{"formula": "ReSi2 (C11, CaC2 type, I4/mmm, Z = 2)", "source": "measured", "cell volume [Å³]": 74.47}
{"formula": "KCr5S8 (C2/m, 28 atoms per cell, diffraction)", "source": "measured", "cell volume [Å³]": 509.5}
{"formula": "HoNiSn (Pnma, 12 atoms per cell, X-ray powder diffraction)", "source": "measured", "cell volume [Å³]": 239.5}
{"formula": "NdSb (NaCl type, Fm-3m, 8 atoms per cell)", "source": "measured", "cell volume [Å³]": 251.1}